Computed values

| crystal | symmetry | method | volume [Å³ per atom] | expt. |
|---|---|---|---|---|
| TlRhS2 | R-3m | r2SCAN | 20.3 | - |
| Ni3In3Ga4 | No. 229 | r2SCAN | 16.6 | - |
| Ca2Pt2Ge | C2/c | r2SCAN | 21.0 | - |
| niobium diantimonide | No. 12 | PBE | 23.0 | volume = 22.35 Å³/atom (diffraction) |
| KBiP2S6 | Pc | r2SCAN+rVV10 | 23.5 | KBiP2S6 (P21): volume = 24.25 Å³/atom (293 K, diffraction) |
| barium monogermanide | No. 63 | r2SCAN | 33.1 | volume = 32.45 Å³/atom (diffraction) |
| ZrICl | No. 12 | r2SCAN | 28.5 | - |
| Rb2Tl3InCr6O24 | No. 8 | r2SCAN+rVV10 | 16.1 | - |